DFT results

Fe<sub>4</sub>O<sub>3</sub>F<sub>5</sub> in Cmcm, No. 63 | r2SCAN+U (remark: without LO-TO splitting) | maximum zone-center phonon frequency (no LO-TO splitting) 712 cm⁻¹
Au<sub>3</sub>ScO<sub>6</sub> (gold scandium oxide) in P-1, No. 2, holes | r2SCAN+SOC (remark: The undoped crystal's own electrons and holes change the coefficient by 10 μV/K or more up to 10¹⁸ per cm³ at 900 K, and the second set's often at heavier doping and lower temperature too. Those values hang on the gap, and on giving electrons and holes the same relaxation time. r2SCAN usually makes a gap too narrow. HSE06 gives these bands a gap of 2.52 eV) | maximum power factor divided by relaxation time at room temperature with a Seebeck coefficient magnitude of at least 100 μV/K 9.1 ×10¹⁰ W/(m K² s)
BPSe<sub>4</sub> in I-4, No. 82 | r2SCAN | stiffness matrix element C<sub>16</sub> -0.6 GPa
4H-elemental silver in P6<sub>3</sub>/mmc, No. 194 | r2SCAN | atomic volume 17.3 Å3/atom; vs lab value: volume = 18.04 Å³/atom (diffraction)
Ni<sub>2</sub>Pd<sub>9</sub>Zn intermetallic in P4/mmm, No. 123 | r2SCAN | net magnetic moment μ 0.34 μB per atom
YSc<sub>2</sub>Mg<sub>5</sub> intermetallic in I4/mmm, No. 139 | r2SCAN | atomic volume 24.0 Å3/atom
MgAg<sub>2</sub>Cd intermetallic in Fm-3m, No. 225 | r2SCAN | phonon energy ħω below which 50% of the resistivity ρ(77 K) arises 7.2 meV
Li2MnTeO6 in C2, (100) surface, 7.1 Å film | PBEsol | surface EA 6.04 eV
NOClF<sub>4</sub> in I4cm, No. 108 | rVV10 | computed lowest direct bandgap 1.944 eV
Cs<sub>2</sub>HgCdF<sub>6</sub> (cesium mercury cadmium fluoride) in Fm-3m, No. 225, (210) surface plane | r2SCAN | surface energy γ 0.46 J/m2
Mg<sub>2</sub>ZnSe<sub>2</sub>S in Cmc2<sub>1</sub>, No. 36, holes | HSE06+SOC | thermoelectric power at 900 K and a carrier density of 1e+18 cm⁻³ 716 μV K⁻¹ | thermoelectric power at 900 K and a carrier density of 1e+19 cm⁻³ 518 μV K⁻¹ | thermoelectric power at 900 K and a carrier density of 1e+20 cm⁻³ 324 μV K⁻¹ | thermoelectric power at 900 K and a carrier density of 1e+21 cm⁻³ 150 μV K⁻¹
monoclinic Cd1 Cu2 Ge1 S3 Se1 in Cm, p-type carriers | HSE06+SOC | maximum S²σ/τ at room temperature 15 ×10¹⁰ W/(m K² s) | maximum S²σ/τ at 600 K 45 ×10¹⁰ W/(m K² s) | maximum S²σ/τ at 900 K 76 ×10¹⁰ W/(m K² s)
ZrNb2C3 in Immm | r2SCAN | line resistivity at 8 nm linewidth and 300 K (square cross-section, r2SCAN with any spin-orbit coupling correction) 31.9 uOhm cm | Drude relaxation time at room temperature (r2SCAN, with any spin-orbit correction) 5.3 fs | phonon contribution to the electrical resistivity at 77 K (Ziman formula) 2.79 uOhm cm | unscreened free-carrier plasma energy (r2SCAN meta-GGA, any SOC correction included) 6.11 eV | temperature coefficient of the phonon-limited resistivity at room temperature (r2SCAN, with any spin-orbit correction) 0.424 % per K | resistivity along the most resistive direction divided by that along the least resistive (r²SCAN, any spin-orbit correction included) 1.21
Si<sub>2</sub>BP in I-42d, No. 122 | AMSET without the carriers' screening of phonons (r2SCAN's bands fitted to HSE06's, with spin-orbit coupling) | Fröhlich scattering fraction for holes in the impurity-free crystal at 900 K 76 % | AMSET p-type PF_best/PF_worst at 900 K and the optimal doping for the best axis 1.0 | (S²σ)_max for hole doping along the highest-PF axis (AMSET, T = 900 K) 94.9 μW/(cm K²) | AMSET-predicted p-type electrical conductivity at a carrier density of 10¹⁹ cm⁻³ and T = 900 K 106 S/cm | μ<sub>p</sub> from AMSET at 900 K and 10¹⁹ holes/cm³ 66 cm²/Vs
MgS in P63mc, electrons | r2SCAN+SOC | thermoelectric power at 900 K and a carrier density of 1e+18 cm⁻³ -490 μV K⁻¹ | thermoelectric power at 900 K and a carrier density of 1e+19 cm⁻³ -297 μV K⁻¹ | thermoelectric power at 900 K and a carrier density of 1e+20 cm⁻³ -146 μV K⁻¹
Mg14ZnFeO16 in P4/mmm | r2SCAN+U | 1D u<sub>rms</sub>(Mg) at 298 K 0.064 angstrom | 1D u<sub>rms</sub>(Zn) at 298 K 0.067 angstrom | 1D u<sub>rms</sub>(Fe) at 298 K 0.061 angstrom | 1D u<sub>rms</sub>(O) at 298 K 0.064 angstrom
RbCuPaS<sub>3</sub> (rubidium copper protactinium sulfide) in Cmcm, No. 63 | HSE06 | computed band-gap energy 2.03 eV
Ag<sub>2</sub>Cu<sub>7</sub> intermetallic in P-31m, No. 162, (11-20) surface plane, slab thickness = 9.1 Å | HSE06 (remark: doubtful) | work function Φ 4.34 eV
Mn<sub>3</sub>Fe<sub>4</sub>Co intermetallic in Pmm2, No. 25 | MEAM (force field) | K<sub>0</sub> 167 GPa
InGaS<sub>3</sub> (indium gallium sulfide) in P6<sub>1</sub>, No. 169, uniaxial strain ∥ [0001]: -4.5%, transverse dimensions constant | PBEsol | effective mass of electrons 0.21 mₑ
PtNi<sub>5</sub> intermetallic in P4/mmm, No. 123 | optPBE-vdW | density of states within about 0.2 eV of the Fermi energy 1.662 states/eV per atom | spin polarization P close to the Fermi level -73.41 % | maximum spin magnetic moment on a single atom 0.656 μ_B
Al2TeSe4 in I4/m | r2SCAN | hole conductivity effective mass (directional harmonic mean) 0.957 mₑ
La2Cu4Ge3Si in P-4m2 | r2SCAN | per-atom electron population of the occupied Ge(4s) states 1.4 | occupied Ge 4s band centre relative to E<sub>F</sub> -8.68 eV | per-atom electron population of the occupied Ge(4p) states 3.2 | occupied Ge 4p band centre relative to E<sub>F</sub> -2.96 eV | per-atom electron population of the occupied Si(3p) states 2.9 | occupied Si 3p band centre relative to E<sub>F</sub> -3.31 eV
BaSnS<sub>3</sub> (barium tin sulfide) in Pnma, No. 62, antisite S on the Sn sublattice (S<sub>Sn</sub>), Δμ at the growth limit of lowest defect ΔH<sub>f</sub> | r2SCAN+rVV10 with HSE06 band edges (remark: further charges may be stable) | formation energy E<sub>f</sub> of the defect with charge 0 for a Fermi level at the top of the valence band 1.49 eV
Fd-3m Si(111) on P41212 SiO2(100), fit 2 | r2SCAN+rVV10 with HSE06 band edges | hole barrier from Si into SiO<sub>2</sub> 3.73 eV | electron barrier from SiO<sub>2</sub> into Si -2.71 eV; vs lab value: the interface of SiO2 with Si: valence band offset = 4.5 eV (Si's edge is the higher, thermally grown non-crystalline SiO2 on crystalline Si), conduction band offset = 3.15 eV (SiO2's edge is the higher, 298 K, internal photoemission)
BaCrP<sub>2</sub>O<sub>7</sub> in P-1, No. 2 | r2SCAN+U and HSE06 | electronic dielectric constant 2.83 | ionic dielectric constant 6.10 | refraction index 1.68 | linear birefringence 0.045 | optical reflectivity at photon energies below E<sub>g</sub> 0.065 | α<sub>e</sub> 13.1 Å³ per formula unit
C2H2CdClN3 in C2/c | r2SCAN+rVV10 | computed minimum direct band gap 4.47 eV
Ni<sub>2</sub>Pd<sub>3</sub>Te<sub>5</sub>Se<sub>5</sub> in Cm, No. 8 | r2SCAN+rVV10 | energy per unit area required to peel a layer from the bulk 39.8 meV Å⁻² | E<sub>exf</sub> (no vdW term) 18.8 meV Å⁻²
In<sub>3</sub>GaP<sub>4</sub> (indium gallium phosphide) in P-43m, No. 215, (100) surface plane | r2SCAN (remark: on (100), C next to In, H to P) | CH<sub>4</sub> dissociation barrier relative to the adsorbed molecule at the r2SCAN level 1.71 eV | activation barrier E<sub>a</sub> for dissociative adsorption of CH<sub>4</sub>(g) calculated with the r2SCAN functional 1.623 eV | DFT-r2SCAN energy of side-by-side CH<sub>4</sub> dissociation products -0.01 eV | E<sub>TS</sub> for CH<sub>4</sub> dissociation in r2SCAN 1.62 eV
Mo<sub>3</sub>Co<sub>3</sub>Al<sub>2</sub> intermetallic in R32, No. 155, at 12 GPa | r2SCAN | lattice parameter a 6.843 angstrom | c-axis lattice parameter 7.451 angstrom | mass density 8.550 g cm⁻³ | nearest-neighbor distance averaged over all atoms 2.384 angstrom | d<sub>min</sub>(Al–first shell) 2.507 angstrom | maximum first-shell Al–neighbour separation r<sub>max</sub> 2.981 angstrom
Sc<sub>4</sub>InSiN<sub>2</sub> in P-6m2, No. 187 | r2SCAN | per-atom electron population of the occupied Si(3p) states 3.0 | occupied Si 3p band centre relative to E<sub>F</sub> -2.49 eV | per-atom electron population of the occupied N(2p) states 4.2 | occupied N 2p band centre relative to E<sub>F</sub> -4.16 eV
Mn<sub>3</sub>Ga<sub>2</sub>O<sub>8</sub> (manganese gallium oxide) in C2/m, No. 12 | HSE06 | computed band-gap energy 2.99 eV